Computed values

At the DFT-r2SCAN level, lithium gadolinium silicide (LiGdSi) [P6̄2m] shows a distance to the convex hull of 0.0 meV per atom, an E_coh per atom of 4.04 eV/atom, a density of states at the Fermi level of 0.05 per eV per atom, an unenhanced Sommerfeld coefficient γ of 0.39 mJ/(mol K²) and a crystal density of 5.15 g/cm^3.

At the r²SCAN+rVV10 level, Mn3CrS8 [R-3m] shows a distance to the convex hull of 36 meV per atom, an E_coh per atom of 4.02 eV/atom, a density of states at the Fermi level of 0.24 per eV per atom, an unenhanced Sommerfeld coefficient γ of 7.0 mJ/(mol K²) and a crystal density of 3.58 g/cm^3.

At the DFT-r2SCAN level, ordered Hf₀.₂₅Zr₀.₇₅ [Imm2] shows a distance to the convex hull of 35 meV per atom, an E_coh per atom of 5.85 eV/atom, a density of states at the Fermi level of 0.73 per eV per atom, an unenhanced Sommerfeld coefficient γ of 1.71 mJ/(mol K²), a crystal density of 8.09 g/cm^3 and a formation energy with SOC of 0.011 eV/atom.

At the DFT-PBEsol level, tin lead titanium oxide (SnPbTi₂O₆) [I4mm] shows an orientationally averaged electronic relative permittivity ε_r,∞ of 6.925, a C_p(300 K) of 202.5 J/(mol K), an entropy at 298.15 K of 241.8 J/(mol K) and an orientationally averaged refractive index in the long-wavelength limit of 2.632.

According to PBEsol+DMFT, B2 FeSi has a Sommerfeld constant of 1.964 mJ/(mol K²). Experimentally, FeSi (cubic, P213) has a Sommerfeld coefficient of 5.1 mJ/(mol K²) (linear term below 0.1 K, from defect-induced carriers).

At the DFT-r2SCAN level, TiNi3-type ThPd3 [P63/mmc] shows a distance to the convex hull of 0.0 meV per atom, an E_coh per atom of 5.51 eV/atom, a density of states at the Fermi level of 0.22 per eV per atom, an unenhanced Sommerfeld coefficient γ of 2.12 mJ/(mol K²), a crystal density of 12.36 g/cm^3 and a formation energy with SOC of -0.960 eV/atom. In the lab, ThPd3 (P63/mmc) shows a formation enthalpy of -0.892 eV per atom (by high-temperature direct synthesis calorimetry).

According to DFT-r2SCAN, Hf4ZnP [I422] has a distance to the convex hull of 0.0 meV per atom, an E_coh per atom of 5.72 eV/atom, a density of states at the Fermi level of 0.78 per eV per atom, an unenhanced Sommerfeld coefficient γ of 11.04 mJ/(mol K²), a crystal density of 12.15 g/cm^3 and a formation energy with SOC of -0.669 eV/atom.

At the r²SCAN+rVV10 level, strontium silver iridium chloride (SrAg₂IrCl₈) [P2/m] shows a distance to the convex hull of 41 meV per atom, an E_coh per atom of 3.42 eV/atom, a density of states at the Fermi level of 0.35 per eV per atom, an unenhanced Sommerfeld coefficient γ of 10.1 mJ/(mol K²), a crystal density of 4.49 g/cm^3 and a formation energy with SOC of -1.227 eV/atom.

At the r²SCAN+U level, thallium chromium osmium oxide (TlCr₂OsO₈) [Cmmm] shows a distance to the convex hull of 110 meV per atom, a density of states at the Fermi level of 0.31 per eV per atom, an unenhanced Sommerfeld coefficient γ of 8.6 mJ/(mol K²), a crystal density of 7.84 g/cm^3 and a formation energy with SOC of -1.521 eV/atom.

At the DFT-r2SCAN level, intermetallic ScZn₅ [P6/mmm] shows a distance to the convex hull of 24 meV per atom, an E_coh per atom of 2.15 eV/atom, a density of states at the Fermi level of 0.34 per eV per atom, an unenhanced Sommerfeld coefficient γ of 4.80 mJ/(mol K²) and a crystal density of 6.59 g/cm^3.

At the PBEsol+DMFT level, titanium oxide (Ti₆O) [P3̄1c] ((101̄0)-plane biaxial strain: +2.4%) shows a Sommerfeld constant of 9.681 mJ/(mol K²).

At the DFT-r2SCAN level, erbium silver silicide (ErAgSi) [P6̄2m] shows a distance to the convex hull of 0.0 meV per atom, a density of states at the Fermi level of 0.13 per eV per atom, an unenhanced Sommerfeld coefficient γ of 0.90 mJ/(mol K²) and a crystal density of 8.65 g/cm^3.

At the r²SCAN+rVV10 level, scandium telluride (Sc₂Te₃) [C2/m] shows a vib. entropy (50 K) of 28.0 J/(mol K), a vib. entropy (100 K) of 78.0 J/(mol K), a vib. entropy (200 K) of 150.0 J/(mol K), a vib. entropy (298 K) of 197.0 J/(mol K), a vib. entropy (600 K) of 282.5 J/(mol K) and a vib. entropy (1000 K) of 345.5 J/(mol K).

According to DFT-r2SCAN, strontium palladium phosphide (Sr₃Pd₂P₄) [C2/m] has a distance to the convex hull of 0.0 meV per atom, an E_coh per atom of 4.10 eV/atom, a density of states at the Fermi level of 0.35 per eV per atom, an unenhanced Sommerfeld coefficient γ of 7.38 mJ/(mol K²) and a crystal density of 5.13 g/cm^3.

According to DFT-r2SCAN, sodium lithium protactinium selenide (NaLi₄Pa₃Se₈) [R3̄m] has a distance to the convex hull of 31 meV per atom, an E_coh per atom of 4.45 eV/atom, a density of states at the Fermi level of 0.41 per eV per atom, an unenhanced Sommerfeld coefficient γ of 15.4 mJ/(mol K²), a crystal density of 6.00 g/cm^3 and a formation energy with SOC of -1.531 eV/atom.

At the DFT-r2SCAN level, zinc titanium selenide (ZnTi₂Se₄) [Fd3̄m] shows a distance to the convex hull of 31 meV per atom, an E_coh per atom of 4.18 eV/atom, a density of states at the Fermi level of 0.44 per eV per atom, an unenhanced Sommerfeld coefficient γ of 7.21 mJ/(mol K²) and a crystal density of 5.16 g/cm^3.

At the r²SCAN+U level, calcium molybdenum oxide (Ca₂MoO₄) [Pbca] shows a vib. entropy (50 K) of 6.3 J/(mol K), a vib. entropy (100 K) of 29.4 J/(mol K), a vib. entropy (200 K) of 88.2 J/(mol K), a vib. entropy (298 K) of 138.6 J/(mol K), a vib. entropy (600 K) of 246.4 J/(mol K) and a vib. entropy (1000 K) of 332.5 J/(mol K).

According to DFT-r2SCAN, lithium iridium silicide (Li₂IrSi₃) [P6₃/mmc] has a distance to the convex hull of 0.0 meV per atom, an E_coh per atom of 4.56 eV/atom, a density of states at the Fermi level of 0.24 per eV per atom, an unenhanced Sommerfeld coefficient γ of 3.42 mJ/(mol K²), a crystal density of 5.70 g/cm^3 and a formation energy with SOC of -0.509 eV/atom. In experiments on Li2IrSi3 (trigonal, P31c), the Sommerfeld coefficient is 5.298 mJ/(mol K²) (specific heat).

At the r²SCAN+U level, elpasolite Rb₂NaFeF₆ shows a vib. entropy (50 K) of 30 J/(mol K), a vib. entropy (100 K) of 97 J/(mol K), a vib. entropy (200 K) of 212 J/(mol K), a vib. entropy (298 K) of 296 J/(mol K), a vib. entropy (600 K) of 459 J/(mol K) and a vib. entropy (1000 K) of 584 J/(mol K).

According to DFT-r2SCAN, Sc₂GeSb [Cmcm] has a distance to the convex hull of 63 meV per atom, an E_coh per atom of 4.56 eV/atom, a density of states at the Fermi level of 0.33 per eV per atom, an unenhanced Sommerfeld coefficient γ of 3.12 mJ/(mol K²), a crystal density of 5.30 g/cm^3 and a formation energy with SOC of -0.946 eV/atom.

According to DFT-r2SCAN, intermetallic Cu₈ZnIn₃ [R3m] has a distance to the convex hull of 42 meV per atom, an E_coh per atom of 3.33 eV/atom, a density of states at the Fermi level of 0.31 per eV per atom, an unenhanced Sommerfeld coefficient γ of 8.8 mJ/(mol K²) and a crystal density of 8.96 g/cm^3.

At the PBEsol+DMFT level, TaNbSi₃C₅ [P3m1] shows a Sommerfeld constant of 10.43 mJ/(mol K²).

At the PBEsol+DMFT level, Hf2MoSe2Te4 [P3m1] shows a Sommerfeld constant of 9.036 mJ/(mol K²).

At the DFT-r2SCAN level, intermetallic Ta₂VMo₆ [C2/m] shows a distance to the convex hull of 53 meV per atom, an E_coh per atom of 6.15 eV/atom, a density of states at the Fermi level of 0.47 per eV per atom, an unenhanced Sommerfeld coefficient γ of 9.90 mJ/(mol K²), a crystal density of 11.53 g/cm^3 and a formation energy with SOC of -0.114 eV/atom.

According to PBEsol+DMFT, intermetallic Zr₃Co₆AlIn₂ [Immm] has a Sommerfeld constant of 86.40 mJ/(mol K²).

At the DFT-r2SCAN level, strontium niobium oxide (SrNbO₃) [P4/mbm] shows a distance to the convex hull of 0.0 meV per atom, an E_coh per atom of 6.45 eV/atom, a density of states at the Fermi level of 0.25 per eV per atom, an unenhanced Sommerfeld coefficient γ of 3.00 mJ/(mol K²) and a crystal density of 5.80 g/cm^3.

According to a learned potential, harmonic, on a structure that the potential relaxed and DFT didn't, calcium yttrium oxide (CaY₂O₄) [Pnma] has an ω_upper/ω_lower of the lowest phonon gap (MLIP, 1 if none) of 1.1, a zero-point vibrational energy (ZPVE) from a machine-learning interatomic potential of 57.2 meV per atom and a vibrational entropy at 298 K by a learned potential of 147.0 J/(mol K).

According to DFT-r2SCAN, palladium boride (Pd₂B) [Pnnm] has a heat capacity C_p at room temperature of 65.1 J/(mol K), a specific heat c at room temperature of 0.291 J/g·K and an electronic specific heat C_el of 0.6 J/(mol K).

According to DFT-r2SCAN, intermetallic TiPdIn₂ [Cmcm] has a distance to the convex hull of 153 meV per atom, an E_coh per atom of 3.69 eV/atom, a density of states at the Fermi level of 0.36 per eV per atom, an unenhanced Sommerfeld coefficient γ of 3.36 mJ/(mol K²) and a crystal density of 8.15 g/cm^3.

At the r²SCAN+rVV10 level, silver gold telluride (AgAuTe) [C2/m] shows a distance to the convex hull of 21 meV per atom, an E_coh per atom of 3.22 eV/atom, a density of states at the Fermi level of 0.11 per eV per atom, an unenhanced Sommerfeld coefficient γ of 0.78 mJ/(mol K²), a crystal density of 9.90 g/cm^3 and a formation energy with SOC of -0.045 eV/atom.

According to PET-OMAD-S (machine-learned potential), ordered PbGe₀.₅Sn₀.₅ [P4̄m2] has a lowest zone-centre optic mode frequency (negative when imaginary) of 21.69 cm-1, a directionally averaged linear coefficient of thermal expansion (CTE) at room temperature of 4.025 10⁻⁶/K, a thermodynamic Grüneisen parameter γ_th at room temperature of 0.394, a C_p(300 K) of 48.68 J/(mol K) and an entropy at 298.15 K of 99.02 J/(mol K).

According to DFT-r2SCAN, SrTa2O6 [Pnma] has a constant-volume heat capacity (Cv, 50 K) of 28.8 J/(mol K), a constant-volume heat capacity (Cv, 100 K) of 74.7 J/(mol K), a constant-volume heat capacity (Cv, 200 K) of 138.6 J/(mol K), a constant-volume heat capacity (Cv, 298 K) of 171.9 J/(mol K), a constant-volume heat capacity (Cv, 600 K) of 207.9 J/(mol K) and a constant-volume heat capacity (Cv, 1000 K) of 217.8 J/(mol K).